Calculated properties

| Compound | Symmetry | System | measured | Method | Remark | Calculated band gap [eV] |
|---|---|---|---|---|---|---|
| Mg₅TeSe₄ | Immm, #71 | - | - | r2SCANh+SOC | - | 1.94 |
| U₂InTl₃Se₆ | C2/m, #12 | - | - | HSE06 | - | 0.00 |
| C5H6N2O4 | P-1 | at 6 GPa | - | N12-SX | - | 4.34 |
| SnGa₂Te | I4̄2d, #122 | - | - | HSE06 | - | 0.58 |
| C₈H₂₀Ga₂O₂ | P1̄, #2 | - | - | HSE06 | - | 5.89 |
| Ni₃FeCa₂P₄ | P4̄m2, #115 | - | - | HSE06 | - | 0.00 |
| Al₂PtHf₆ | P6̄2m, #189 | -1% equibiaxial strain in (112̄0) | - | optB86b-vdW | - | 0.00 |
| SnGe₄ | R3m, #160 | - | - | BLYP | - | 0.00 |
| PbAgSbS₃ | P2₁/c, #14 | - | band gap 1.5 eV (freieslebenite) | HSE06 | - | 1.89 |
| NaInO2 | R-3m | - | band gap 3.9 eV (rhombohedral delafossite, powder, diffuse reflectance spectroscopy) | HSE06 | - | 3.59 |
| FeCuC5N6O | I4mm | - | - | HSE06 | - | 3.91 |
| Ag4OF2 | I4/mmm | - | - | HSE06 | - | 0.63 |
| MnZnSi₂O₆ | C2/c, #15 | - | - | HSE06 | - | 4.00 |
| InHg₅I | Imm2, #44 | - | - | HSE06 | - | 0.00 |
| Al₂Pt₃Ti₃ | P6₃/mcm, #193 | - | - | r²SCAN | - | 0.00 |
| RuWNbTa | F4̄3m, #216 | - | - | WC | - | 0.00 |
| TiAg₂BaF₈ | P2/m, #10 | - | - | TASK | - | 2.41 |
| FeSrLi₃N₃ | R3̄, #148 | - | - | HSE06 | - | 0.00 |
| antifluorite Mg₂C | - | uniaxially strained by +1% along [111] | - | AM05 | - | 0.63 |
| NbMnCaN₃ | Cc, #9 | - | - | HSE06 | - | 2.41 |
| chalcopyrite ZnGeP2 | I-42d | - | band gap 2.2 eV (chalcopyrite, 298 K) | HSE06 | - | 1.87 |
| BiCaS₂Br | C2/m, #12 | - | - | HSE06 | - | 2.72 |
| SnNaCl₃ | Pm, #6 | - | - | RS-DDH | - | 5.13 |
| AgKCsSb | P2₁/m, #11 | - | - | HSE06 | - | 1.52 |
| Sn₂Tb₂O₇ | Fd3̄m, #227 | - | - | HSE06 | 4f levels left out | 4.54 |
| Rb₇DyFe₆O₃₄P₈ | P1̄, #2 | - | - | HSE06 | 4f levels left out | 3.72 |
| ZnNa₂B₆O₁₁ | C2/c, #15 | - | - | HSE06 | - | 6.71 |
| CdAl2C | P63/mmc | on the lattice of GaAl2C | - | HSE06 | - | 0.00 |
| NiLaAs₂ | P4/nmm, #129 | - | - | HISS+SOC | - | 0.00 |
| CuGdO₂ | P6₃/mmc, #194 | - | - | HSE06 | - | 3.92 |
| Ni₉Mg₂La | R3̄m, #166 | - | - | r²SCAN | - | 0.00 |
| InAgCl₅ | C2/c, #15 | - | - | HSE06 | - | 1.55 |